| compound | space group | system | theory | remark | result | lab value |
|---|---|---|---|---|---|---|
| B20 MnSi | P213, no. 198 | - | r²SCAN | - | site moments (Mn) 2.19 μB; site moments (Si) -0.13 μB | ordered moment = 0.4 μB (B20, for Mn, approximate, low-temperature helical phase) |
| FeGa2S4 | C2/m, no. 12 | - | r2SCAN+rVV10 | doubtful: a missing or small moment may come from starting with too little spin, or none | highest zone-centre vibration of the computed cell 452.6 cm⁻¹ | - |
| Rh2Ni | Pmmn | - | r²SCAN | - | net magnetic moment 0.52 μB/atom | - |
| CuP2 | P21/c | (100) surface, ending in Cu over P | r²SCAN | - | outer atoms move out from slab middle (Cu) -0.28 Å | - |
| MgTi2O5 | P21 | - | r²SCAN | - | energy above hull 0.0 meV/atom; cohesive energy 6.43 eV/atom; density 3.66 g/cm³ | MgTi2O5 (Cmcm): density = 3.58 g/cm³ |
| ordered In0.5Al0.5Sb | P-4m2, no. 115 | at 600 K | r2SCAN+rVV10 | - | cubic forces at classical thermal displacements percent of harmonic 25; four phonon percent of heat carrying phonons scattering 27; tunnelling percent of conductivity 1 | - |
| CoSe | P-3m1, no. 164 | - | HSE | - | calculated layer band gap 2.03 eV | - |
| InSc | P4/mmm, no. 123 | - | r²SCAN | - | absorption of a small sphere in water (400 to 700 nm) 15 μm²/μm³; absorption of a small sphere in water (700 to 1350 nm) 7.4 μm²/μm³ | - |
| Sc2BiSe | R-3m | - | r²SCAN | - | field gradient Vzz (Sc) -0.10 ×10²¹ V/m²; field gradient's asymmetry (Sc) 0.00; quadrupole coupling size (Sc) 0.518 MHz; highest NQR line (Sc) 0.111 MHz; field gradient Vzz (Bi) -3.93 ×10²¹ V/m²; field gradient's asymmetry (Bi) 0.00 | - |
| Ni3Ge in contact with β-Ga2O3(-201) | - | - | r²SCAN | - | interface energy 1.71 J/m² | - |
| AsNb | I41md, no. 109 | electron carriers | HSE06 with spin–orbit coupling | - | highest power factor over relaxation time (300 K) 31 ×10¹⁰ W/(m K² s); highest power factor over relaxation time (600 K) 69 ×10¹⁰ W/(m K² s); highest power factor over relaxation time (900 K) 86 ×10¹⁰ W/(m K² s) | - |
| Pd3Ti2Zn | P4mm, no. 99 | - | r²SCAN | - | field gradient Vzz (Zn) -2.21 ×10²¹ V/m²; field gradient's asymmetry (Zn) 0.00; quadrupole coupling size (Zn) 6.51 MHz; highest NQR line (Zn) 1.95 MHz | - |
| TaBO4(100)/hexagonal MoS2(0001) | - | - | r2SCAN+rVV10 with HSE06 band edges | - | valence offset (film less substrate) -3.01 eV; conduction offset (film less substrate) 0.833 eV | - |
| HfO2 | P42/nmc | -1.5% biaxial strain in the (110) plane | r²SCAN | - | calculated band gap 5.22 eV | unstrained HfO2 (P21/c): band gap = 5.9 eV |
| FrLuSe2 | P63/mmc, no. 194 | - | r²SCAN | - | formation energy -1.91 eV/atom | - |
| AlPPt5 | P4/mmm, no. 123 | - | HSE | - | volume 14.8 Å³/atom | - |